First-principles data

With r2SCAN, we obtain for Sc₄Au₃In [R3̄m, #166] a bulk modulus K of 103 GPa. With r2SCAN, we obtain for a TiSe/AlGaN₂(0001) Schottky contact an interfacial energy σ of 0.45 J/m2. With r²SCAN+rVV10, we obtain for Ca₂La₄Sb₃N₂ [I4/mmm, #139] a ΔH_f of -1.4 eV/atom. Calculations on AgRh₂Se₄ [Fd3̄m, #227] with r2SCAN yield an interband imaginary permittivity ε″ at 3 eV of 11 and an interband imaginary permittivity ε″ at 5 eV of 5.8. With HSE06+D3(BJ), we obtain for C₄H₅N₃Te [P1̄, #2] (remark: doubtful) an average electron effective mass of 1.85 mₑ. With r2SCAN, we obtain for Zr₄NiN₂ [Cmcm, #63] an interband imaginary permittivity ε″ at 0.5 eV of 56, an interband imaginary permittivity ε″ at 0.75 eV of 39, an interband imaginary permittivity ε″ at 1 eV of 30, an interband imaginary permittivity ε″ at 1.25 eV of 23, an interband imaginary permittivity ε″ at 1.5 eV of 19 and an interband imaginary permittivity ε″ at 2 eV of 16. Calculations on VMnCoPd [Pmmm, #47] with LDA (remark: doubtful) yield a bulk modulus K of 242 GPa. Calculations on the 2D heterostructure GaSe/Mo₀.₂₅W₀.₇₅Se₂ with r²SCAN+rVV10 with HSE06 band edges yield a barrier height for electrons going from the bottom layer to the top layer of 0.238 eV. With r2SCAN, we obtain for ScMnRuSi2 [I-4m2] an absorption cross section per unit volume of a small sphere in water from 400 to 700 nm of 15 μm²/μm³ and an absorption cross section per unit volume of a small sphere in water from 700 to 1350 nm of 4.5 μm²/μm³. With PBEsol, we obtain for ilmenite CoTiO₃ (remark: without LO-TO splitting) a highest-frequency Γ mode without LO–TO splitting of 652 1/cm. Experimentally, CoTiO3 (R-3) has a highest zone-centre phonon of 693 cm⁻¹ (ilmenite, single crystal, 300 K, polarized Raman scattering). With HSE06, we obtain for CsUO3Br [P21/m] (+1% uniaxial strain along [010]) a theoretical band gap of 3.6 eV. Calculations on Nb₂CrFe₃ [P6₃/mmc, #194] with r2SCAN yield a volume magnetization μ_0M of 0.12 T and an electron spin polarisation at ε_F of 32 %. With r2SCAN, we obtain for Hf₂Ru₅ZnB₂ [P4/mbm, #127] an average Hf Bader charge of 1.74 e, an average Ru Bader charge of -0.58 e, an average Zn Bader charge of 0.14 e and an average B Bader charge of -0.35 e. Calculations on Y4Bi2PTe [P2/m] with r²SCAN+rVV10 yield a theoretical E_g^SOC of 0.00 eV. With r²SCAN+SOC, we obtain for free holes in BaPdF₄ [I4/mcm, #140] (remark: The undoped crystal's own electrons and holes change the coefficient by 10 μV/K or more up to 10¹⁸ per cm³ at 900 K, and the second set's often at heavier doping and lower temperature too. Those values hang on the gap, and on giving electrons and holes the same relaxation time. r2SCAN usually makes a gap too narrow. HSE06 gives these bands a gap of 3.75 eV; The holes are so heavy that they may hop rather than move in bands, which the calculation assumes) a highest power factor normalised by the relaxation time at 300 K of 7.3 ×10¹⁰ W/(m K² s), a highest power factor normalised by the relaxation time at 600 K of 4.7 ×10¹⁰ W/(m K² s) and a highest power factor normalised by the relaxation time at 900 K of 3.3 ×10¹⁰ W/(m K² s). With r²SCAN+SOC, we obtain for AsPO₅ [C2/c, #15] a hole-band spin splitting of 0.00 meV, a valence-band spin-splitting coefficient α of 0.00 eV Å, a spin-orbit-induced spin splitting in the conduction band of 0.00 meV and a coefficient α of the linear-in-k spin splitting in the conduction band of 0.00 eV Å. Calculations on Ag₂Au₄Sn₃ [C2/m, #12] with r2SCAN yield a N_4d(E_F) of Ag in states/(eV·Ag atom) of 0.057, a N_5d(E_F) of Au in states/(eV·Au atom) of 0.080, a N_5s(E_F) of Sn in states/(eV·Sn atom) of 0.074 and a N_5p(E_F) of Sn in states/(eV·Sn atom) of 0.52. With r2SCAN, we obtain for Ca₃Ru₂Ga₉ [Immm, #71] a Ru 4d PDOS per atom integrated over occupied states of 7.6, an occupied Ru 4d band centre relative to E_F of -1.95 eV, a Ga 4s PDOS per atom integrated over occupied states of 1.1, an occupied Ga 4s band centre relative to E_F of -6.80 eV, a Ga 4p PDOS per atom integrated over occupied states of 2.3 and an occupied Ga 4p band centre relative to E_F of -3.23 eV. Calculations on FeCoPd4Ni5 [Cm] with HSE06 yield a net magnetic moment μ of 1.0 μB/atom. With PET-OMat-S (machine-learned potential), we obtain for Co4Ta2Si3Ge [Amm2] a lowest zone-center optical phonon frequency (negative if imaginary) of 65.37 1/cm. Calculations on Sc₄Ni₂RhCu [R3̄m, #166] with r2SCAN yield a real part of the dielectric function at 633 nm of -3.2 and an imaginary part of the relative permittivity at 633 nm of 7.8. Calculations on Sn5As4S [I4/mmm] with r2SCAN yield an energy width ΔE of the hyperbolic window of 0.00 eV and an average interband contribution to Im(ε) in the 800–2500 nm range of 37. Calculations on Mg₄Pt₂InGa [P6̄m2, #187] with r2SCAN yield an interband imaginary permittivity ε″ at 0.5 eV of 18, an interband imaginary permittivity ε″ at 0.75 eV of 26, an interband imaginary permittivity ε″ at 1 eV of 19, an interband imaginary permittivity ε″ at 1.25 eV of 13, an interband imaginary permittivity ε″ at 1.5 eV of 10 and an interband imaginary permittivity ε″ at 2 eV of 17. With r²SCAN+rVV10, we obtain for FeVSe₂ [P2₁/c, #14] a Fe 3d PDOS per atom integrated over occupied states of 6.6, a VBM-referenced center of mass of the occupied Fe 3d partial DOS of -3.24 eV, a V 3d PDOS per atom integrated over occupied states of 3.9, a VBM-referenced center of mass of the occupied V 3d partial DOS of -2.04 eV, a Se 4p PDOS per atom integrated over occupied states of 4.6 and a VBM-referenced center of mass of the occupied Se 4p partial DOS of -3.74 eV. With r2SCAN, we obtain for BaSrGa2 [Amm2] an electric field gradient V_zz at Ba of 4.32 ×10²¹ V/m², a η of the EFG at Ba of 0.48, a magnitude of the Ba quadrupole coupling constant of 24.7 MHz, a highest Ba NQR frequency of 12.8 MHz, an electric field gradient V_zz at Sr of 2.38 ×10²¹ V/m² and a η of the EFG at Sr of 0.14. With r²SCAN+rVV10, we obtain for GaHSe [Cm, #8] a VBM-referenced center of mass of the occupied Se 4p partial DOS of -2.62 eV. With N12, we obtain for HgPbS2 [P-4m2] (at 0.5 GPa) a lowest zone-center optical phonon frequency (negative if imaginary) of 30.18 1/cm. With r2SCAN, we obtain for Ti₆BBi₂ [P6̄2m, #189] a N_3d(E_F) of Ti in states/(eV·Ti atom) of 0.44, a N_2p(E_F) of B in states/(eV·B atom) of 0.049, a N_6s(E_F) of Bi in states/(eV·Bi atom) of 0.003 and a N_6p(E_F) of Bi in states/(eV·Bi atom) of 0.096. With r2SCAN, we obtain for Zr₄AlC₂S [P6̄m2, #187] a ħΩ_p of 3.0 eV, an rms Fermi velocity of 0.50 ×10⁶ m/s, an ω_log of 22 meV, a λ-weighted rms phonon frequency √⟨ω²⟩ of 31 meV, an EPC constant λ × second moment of the phonon energy ⟨ω²⟩ of 200 meV² and a phonon energy at which the cumulative electron-phonon coupling λ(ω) reaches half its total of 22 meV. With r²SCAN+U, we obtain for Zn₄MnO₅ [R3m, #160] a mass density of 5.45 g/cm3. With r²SCAN+rVV10, we obtain for CrHfSe₄ [P2/m, #10] a second-order elastic constant C44 of 11.6 GPa, a second-order elastic constant C55 of 12.9 GPa, a second-order elastic constant C66 of 32.2 GPa, a second-order elastic constant C15 of 7.1 GPa, a second-order elastic constant C25 of -4.5 GPa and a second-order elastic constant C35 of -0.3 GPa. With r²SCAN+rVV10, we obtain for C₁₁H₉F₂N₃O [P1̄, #2] a splitting of the top two valence bands of 0.00 eV.